{"formula": "K2CoCr4O14·2H2O", "sg": "P-1", "xc": "r²SCAN+rVV10", "formation energy [eV/atom]": -1.7}
{"formula": "monoclinic tungsten dioxide", "xc": "vdW-DF2", "magnetic moment [μB/atom]": 0.0}
{"formula": "La2Rh3Pt", "sg": "R-3m, rhombohedral", "xc": "r²SCAN", "colour CIELAB (L*)": 81, "colour CIELAB (a*)": 4, "colour CIELAB (b*)": 7, "colour CIELAB (C*)": 7}
{"formula": "Sr2CaPd4In3", "sg": "C222, orthorhombic", "case": "barium replacing strontium (BaSr), on 1 of 6 sublattice sites", "xc": "r²SCAN+SOC", "density of states within about 0.4 eV of the Fermi level [states/eV per atom]": 0.530}
{"formula": "CsBe2(BO3)F2 (CBBF)", "sg": "R32, rhombohedral", "xc": "r²SCAN", "rms displacement at 298 K (Cs, c) [Å]": 0.182, "rms displacement at 298 K (Cs, perpendicular to c) [Å]": 0.136, "rms displacement at 298 K (Be, c) [Å]": 0.124, "rms displacement at 298 K (Be, perpendicular to c) [Å]": 0.078, "rms displacement at 298 K (B, c) [Å]": 0.124, "rms displacement at 298 K (B, perpendicular to c) [Å]": 0.064}
{"formula": "amorphous Ta-Bi-Ge-O (cation ratio Ta:Bi:Ge = 50:45:5)", "xc": "r²SCAN+rVV10", "remark": "a learned potential made the glass; this method failed its lab check; its conductivities tend to be low", "Allen-Feldman thermal conductivity (600 K) [W/(m K)]": 0.661}
{"formula": "monoclinic HfO2", "sg": "P21/c", "case": "W on Hf's site next to a vacancy of O", "xc": "HSE06", "transition level above valence band (+1/0) [eV]": 3.73, "transition level below conduction band (+1/0) [eV]": 1.95, "transition level above valence band (0/-1) [eV]": 4.65, "transition level below conduction band (0/-1) [eV]": 1.03, "transition level above valence band (-1/-2) [eV]": 4.85, "transition level below conduction band (-1/-2) [eV]": 0.84}
{"formula": "CaPdPtGa2", "sg": "I-4m2, tetragonal", "xc": "r²SCAN", "states at the Fermi level per eV per atom of its element (Ca 3d)": 0.34, "states at the Fermi level per eV per atom of its element (Pd 4d)": 0.36, "states at the Fermi level per eV per atom of its element (Pt 5d)": 0.37, "states at the Fermi level per eV per atom of its element (Ga 4s)": 0.049, "states at the Fermi level per eV per atom of its element (Ga 4p)": 0.47}
{"formula": "ordered Hg0.2Cd0.8Te", "sg": "R3m, rhombohedral", "xc": "r²SCAN", "shear modulus [GPa]": 14, "Young's modulus [GPa]": 38}
{"formula": "double perovskite Sr2CaOsO6", "xc": "r²SCAN", "hole mass (along b) [m_e]": 2.6, "hole mass (at 4° from [10−1]) [m_e]": 13, "hole mass (at 23° from the normal to the bc plane) [m_e]": 23}
{"formula": "In3Bi", "sg": "P4/mmm", "xc": "r²SCAN+rVV10", "mean interband ε2 from 800 to 2500 nm": 67}
{"formula": "Ni18GaO38", "sg": "R-3, rhombohedral", "case": "double counting: following, bands: r2scan, kelvin: 600", "xc": "r²SCAN+DMFT at 600 K, paramagnetic", "paramagnet's gap by DMFT [eV]": 0.0, "mass enhancement by DMFT": 1.08, "electronic heat capacity coefficient γ by DMFT, per formula unit [mJ/(mol K²)]": 63.8, "paramagnet's largest lasting local moment along one axis by DMFT [μB]": 0.06, "largest instantaneous local moment along one axis by DMFT [μB]": 1.18}
{"formula": "SrRh3Ge2", "sg": "P6/mmm, hexagonal", "xc": "r²SCAN", "field gradient Vzz (Sr) [×10²¹ V/m²]": 5.01, "field gradient's asymmetry (Sr)": 0.00, "quadrupole coupling size (Sr) [MHz]": 37.0, "highest NQR line (Sr) [MHz]": 6.16, "field gradient Vzz (Rh) [×10²¹ V/m²]": 5.00, "field gradient's asymmetry (Rh)": 0.40}
{"formula": "Ca(SH)Cl", "sg": "C2/m, monoclinic", "xc": "HSE06", "calculated band gap [eV]": 5.0}
{"formula": "PdTe2 (palladium ditelluride)", "sg": "P-3m1, trigonal", "xc": "r²SCAN+D3", "lattice constant a [Å]": 4.047, "lattice constant c [Å]": 5.143, "observed": "a = 4.03, c = 5.12 Å"}
{"formula": "YMg2Ge2", "sg": "I4/mmm, tetragonal", "xc": "r²SCAN", "shear modulus [GPa]": 25.0, "Young's modulus [GPa]": 66.7, "Poisson ratio": 0.34, "density [g/cm³]": 4.49, "hydrostatic bulk modulus [GPa]": 67.5, "universal anisotropy index": 1.7}